Simulation summary

PBEsol run on orthorhombic Ga4Ni2LuDy in Amm2, no. 38 (remark: not the ground state) finished: enthalpy of formation = -0.7 eV/atom
vdW-DF3-opt2 run on δ-AuSn in P63/mmc finished: enthalpy of formation = -0.2 eV/atom; vs measured: formation enthalpy = -30.5 kJ/mol (at 273 K, by metal solution calorimetry)
r2SCAN run on monoclinic Al9Fe2 in P2_1/c, no. 14 finished: enthalpy of formation = -0.1 eV/atom
r2SCAN run on monoclinic SiB2O5 in C2, no. 5 finished: enthalpy of formation = -2.6 eV/atom
AM05 run on rock-salt SrO in Fm-3m finished: enthalpy of formation = -2.7 eV/atom; vs measured: formation enthalpy = -590.4 kJ/mol, or -3.06 eV/atom (298 K)
r2SCAN+rVV10 run on orthorhombic CrNiCuS4 in I222, no. 23 finished: enthalpy of formation = -0.5 eV/atom
r2SCAN+rVV10 run on LiInHfBr6 in P-31c finished: enthalpy of formation = -1.4 eV/atom
r2SCAN run on HfMn3Pd12 in P4/mmm finished: enthalpy of formation = -0.5 eV/atom
HSE06 run on Ti2NiAl3 in R-3m finished: enthalpy of formation = -0.5 eV/atom
r2SCAN+rVV10 run on monoclinic PtAsS4 in C2/m, no. 12 finished: enthalpy of formation = -0.2 eV/atom
PBEsol run on monoclinic CuPdTe2Se2 in P2/m, no. 10, 1/1 superlattice finished: enthalpy of formation = -0.2 eV/atom
RPA@r2SCAN run on monoclinic LiSePS in Pm, no. 6 (remark: doubtful: it includes the strain energy of another functional's geometry) finished: enthalpy of formation = -0.7 eV/atom
r2SCAN run on monoclinic Pu4AgO12 in C2/m, no. 12 finished: enthalpy of formation = -2.5 eV/atom
r2SCAN+D3 run on AlTi2C MAX phase finished: enthalpy of formation = -0.8 eV/atom
r2SCAN run on tetragonal potassium tetrafluoroaluminate in P4/mmm, no. 123 finished: enthalpy of formation = -3.6 eV/atom
r2SCAN run on cubic GaNiCr4S8 in F-43m, no. 216 (remark: doubtful: the run may have ended in a false, metastable or unconverged electronic or spin state) finished: enthalpy of formation = -1.0 eV/atom
r2SCAN run on tetragonal MoVZrN3 in I4mm, no. 107 (remark: doubtful: a missing or small moment may come from starting with too little spin, or none) finished: enthalpy of formation = -1.1 eV/atom
rVV10 run on monoclinic Mo3Se2S2Te2 in Cm, no. 8 finished: enthalpy of formation = -0.6 eV/atom
r2SCAN run on orthorhombic RuTa5 in Cmmm, no. 65 finished: enthalpy of formation = -0.2 eV/atom
r2SCAN+rVV10 run on chalcopyrite CuAlSe2 in I-42d finished: enthalpy of formation = -0.7 eV/atom
r2SCAN run on Ce2MnSe4 in P21 finished: enthalpy of formation = -1.8 eV/atom
WC run on hexagonal AlNaPH in P6_3mc, no. 186 finished: enthalpy of formation = -0.5 eV/atom
HSE06 run on trigonal Sn2PtAuPd in P3m1, no. 156 finished: enthalpy of formation = -0.5 eV/atom
HSE06 run on monoclinic PdAu5Ag4 in P2/m, no. 10 finished: enthalpy of formation = -0.1 eV/atom
r2SCAN run on orthorhombic MnCo2Si in Imm2, no. 44 finished: enthalpy of formation = -0.3 eV/atom; vs measured: MnCo2Si (Fm-3m): formation enthalpy = -0.439 eV per atom (at 298 K, by direct synthesis calorimetry)
r2SCAN run on monoclinic Ag3Cd in C2/m, no. 12 finished: enthalpy of formation = 0.0 eV/atom
r2SCAN run on cubic ordered BaHf0.5Zr0.5O3 in Fm-3m, no. 225 finished: enthalpy of formation = -3.6 eV/atom
PBEsol+D3 run on rhombohedral ordered Cd0.6Hg0.2Zn0.2S in R3m, no. 160 (remark: doubtful: it includes the strain energy of another functional's geometry) finished: enthalpy of formation = -0.6 eV/atom
r2SCAN run on orthorhombic Au2PtCa3 in Cmmm, no. 65 finished: enthalpy of formation = -0.9 eV/atom
r2SCAN run on Cs2Al2SeS3 in Pm finished: enthalpy of formation = -1.5 eV/atom
r2SCAN run on hexagonal AlLaCa3As4 in P-6m2, no. 187 finished: enthalpy of formation = -1.2 eV/atom
r2SCAN run on MgMo3S4 in P-1 finished: enthalpy of formation = -1.0 eV/atom